Simulation summary

r2SCAN + spin-orbit coupling predicts that tetragonal FeCoAlGe (space group P4mm, tetragonal) has a spin magnetisation of 0.09 T.

DFT-r2SCAN predicts that monoclinic Mg₄RhGa (space group C2/c, monoclinic) has a resistivity times mean free path along worst axis of 28.3 ×10⁻¹⁶ Ω m².

DFT-PBEsol predicts that rhombohedral Na₂HfSO₆ (space group R3̄, rhombohedral) has a calculated smallest direct gap of 3.007 eV.

When undoped Ag2ZnSiS4 (Pc) is measured, the optical gap is 3.28 eV (at an unstated temperature, by diffuse reflectance spectroscopy). DFT-PBEsol gives a Pb_Ag center (site 1 of 2) in wurtz-kesterite Ag₂ZnSiS₄ (site fraction 1/8) a calculated widest gap near the Fermi level of 1.853 eV and a calculated gap between filled and empty levels of 0.000 eV.